crystal	space group	case	experimental value	functional	remark	volume [Å³/atom]
tetragonal Pd-Ga compound Pd<sub>8</sub>Ga	No. 139	-	-	HSE	-	14.8
orthorhombic magnesium zinc sulfide (MgZnS<sub>2</sub>)	No. 33	-	-	HSE	-	21.3
triclinic Cs<sub>2</sub>Sb<sub>2</sub>SSe<sub>3</sub>	No. 1	-	-	LAK	-	40.8
Pd3Bi2Se2	I213	-	-	r²SCAN	-	22.1
triclinic Fr<sub>2</sub>Np<sub>3</sub>O<sub>14</sub>Te<sub>2</sub>	No. 2	-	-	r²SCAN	-	20.1
RbNdIn2I6	R3	-	-	r²SCAN+rVV10	-	46.9
rhombohedral thorium neptunium nitride (Th<sub>3</sub>NpN<sub>6</sub>)	No. 148	-	-	r²SCAN	-	17.1
α-cristobalite-like CO<sub>2</sub>	-	-	CO2 (Pa-3): volume 14.82 Å³/atom (150 K, diffraction)	r²SCAN-L	-	7.6
monoclinic rubidium potassium copper antimonide (Rb<sub>3</sub>KCu<sub>2</sub>Sb<sub>2</sub>)	No. 6	-3.6% uniaxial strain along [100]	-	r²SCAN	-	35.2
orthorhombic titanium iron germanide (TiFe<sub>6</sub>Ge<sub>6</sub>)	No. 71	-	TiFe6Ge6 (P6/mmm): volume 13.37 Å³/atom (diffraction)	GGA-PBEsol	-	12.9
monoclinic InO<sub>2</sub>F<sub>4</sub>	No. 12	-	-	r²SCAN+rVV10	-	12.0
hexagonal cesium beryllium arsenide (CsBeAs)	No. 187	-	-	GGA-PBEsol	-	25.5
tetragonal Y-Nb-Sn compound YNbSn	No. 129	-	-	MACE-MPA-0 (machine-learned potential)	-	24.5
TiGeSi	C2/c	-	-	r²SCAN	-	14.9
rhombohedral Mg-Rh-Zn compound Mg<sub>3</sub>Rh<sub>4</sub>Zn	No. 166	-	-	r²SCAN	-	14.3
trigonal titanium indium carbide (TiInC)	No. 156	-	-	r²SCAN	-	14.7
monoclinic GePtS<sub>3</sub>Se	No. 12	-	-	PET-OMAD-S (machine-learned potential)	-	20.2
orthorhombic lanthanum magnesium germanide (La<sub>2</sub>Mg<sub>3</sub>Ge<sub>6</sub>)	No. 63	-	-	r²SCAN	-	22.3
tetragonal V-Pd-Pt compound V<sub>5</sub>PdPt<sub>4</sub>	No. 123	-	-	r²SCAN	-	14.2
chalcopyrite AgGaS2	I-42d	-	volume 21.15 Å³/atom (diffraction)	r²SCAN	-	21.5
orthorhombic Ca-In-Zn compound CaIn<sub>2</sub>Zn<sub>2</sub>	No. 69	-	-	PET-OMAD-S (machine-learned potential)	-	21.8
triclinic C<sub>20</sub>H<sub>12</sub>Cl<sub>2</sub>N<sub>2</sub>Pd	No. 2	-	-	r²SCAN+rVV10	-	11.4
triclinic SiAsS	No. 2	-	-	r²SCAN+rVV10	-	23.2
tetragonal TeSeO<sub>4</sub>	No. 86	-	TeSeO4 (P1): volume 15.14 Å³/atom (diffraction)	r²SCAN+D4	-	15.3
Mn5O8	C2/m	-	volume 10.42 Å³/atom (diffraction)	r²SCAN+U	-	10.5
triclinic Fe<sub>3</sub>Mn<sub>3</sub>Li<sub>4</sub>Sb<sub>2</sub>O<sub>16</sub>	No. 1	-	-	r²SCAN+U	-	10.5
α-Y<sub>2</sub>Si<sub>2</sub>O<sub>7</sub>	-	-	volume 11.89 Å³/atom (diffraction)	PET-OMAD-S (machine-learned potential)	-	11.8
Ag2NiO2	R-3m	-	volume 11.82 Å³/atom (diffraction)	HISS	doubtful: it relaxed to a cell whose proportions differ from the given one's by over 8%	11.9
rutile VO<sub>2</sub>	No. 136	-	volume 9.77 Å³/atom (diffraction)	SevenNet-l3i5 (machine-learned potential)	-	10.3
trigonal manganese bromide (MnBr<sub>2</sub>)	No. 164	-	-	SCAN	-	27.5
orthorhombic Pd-Pt-Ag compound PdPt<sub>3</sub>Ag<sub>4</sub>	No. 21	-	-	PET-MAD-S 1.6 (machine-learned potential)	-	16.2
SO2	Aea2	at 1 GPa	SO2 (Aea2) at ambient pressure: volume 18.45 Å³/atom (143 K, diffraction)	rev-vdW-DF2	-	16.6